Calculated properties

PET-OMAD-S (machine-learned potential) run on ZnSe (space group Cmc21, orthorhombic) finished: bulk modulus B_0 = 64 GPa; vs expt.: ZnSe (cubic, F-43m): bulk modulus 59.5 GPa (single crystal, 298 K, from single-crystal elastic constants at constant E)
HSE06 hybrid DFT run on Li2BaSrBi2 (space group P-6m2) finished: theoretical band gap E_g = 1.02 eV
HSE06@PBE run on Ga3PAs2 (10-10) surface (space group P63mc, hexagonal), t_film = 3.4 Å finished: valence band maximum below the vacuum level = 5.72 eV
DFT-LDA run on Li2AlBS4 (space group I-4) finished: reflectivity at 58.4 nm (TDDFT) = 8.9 %, reflectivity at 30.4 nm (TDDFT) = 0.21 %, absorption length at 58.4 nm (TDDFT) = 20.1 nm, absorption length at 30.4 nm (TDDFT) = 283.6 nm, 1/e absorption depth at 30.4 nm normalised to that at 58.4 nm = 14.1
PBE+D3(BJ) run on skippenite (Bi2Se2Te), freestanding sheet, 1 ML finished: cleavage energy = 0.42 J m⁻²
DFT (PBEsol) run on NbW (space group Cmme, orthorhombic) finished: electrical resistivity at 300 K = 6.8 uOhm cm
r2SCAN meta-GGA run on Ac2Hf3O9 (space group P-3c1, trigonal) finished: ε_∞ = 4.23, lowest zone-center optical phonon frequency = 50 cm-1, highest phonon frequency at Γ with the non-analytical term correction = 848 cm-1, mean polar phonon frequency = 126 cm-1
DFT (PBE) run on KMgSb (space group P4/nmm) finished: theoretical E_g (direct) = 1.28 eV
a hybrid's calculation of manganese's light (HSE06 ΔSCF on r2SCAN+U's structure, scaled to measurement) run on Sr-åkermanite (Sr2MgSi2O7) finished: emission energy E_em of Mn²⁺ = 2.32 eV
r2SCAN+rVV10 run on TbBiTe3 (space group R3m) finished: heat of formation = -0.95 eV per atom
r2SCAN+U run on Fe2TiO5 (space group Cc, monoclinic) finished: maximum local magnetic moment = 3.97 μ_B, magnetization = 0.00 T, energy of the lowest non-ferromagnetic order relative to the ferromagnetic state = -143 meV per magnetic atom
PBE0 run on 3C-SiC (space group F-43m, cubic), +2% uniaxial deformation along [110], cell otherwise fixed finished: theoretical minimum direct band gap = 6.277 eV; vs expt.: unstrained SiC (cubic, F-43m): smallest direct gap 6.0 eV (300 K)
r2SCAN meta-GGA run on Fe2Co (space group Cmmm) finished: density ρ = 8.26 g/cm3, E_hull (compound itself excluded from the hull) = 2 meV atom⁻¹, cohesive energy = 4.85 eV per atom, Fermi-level density of states = 0.38 per eV per atom
r2SCAN meta-GGA run on Mn2MoGe (space group I4/mmm, tetragonal) finished: volume = 14.2 Å³ per atom
DFT-LDA run on M'-YTaO4, N dopant on an O site (NO) (3-fold site), doped with 6.25% nitrogen finished: total magnetic moment per cell = 1 μ_B, highest spin moment of any atom = 0.637 μ_B
r2SCAN+rVV10 run on Ac4Sn3 (space group I-43d, cubic) finished: density ρ = 7.97 g/cm3, E_hull (compound itself excluded from the hull) = -30 meV atom⁻¹, cohesive energy = 4.56 eV per atom, Fermi-level density of states = 0.03 per eV per atom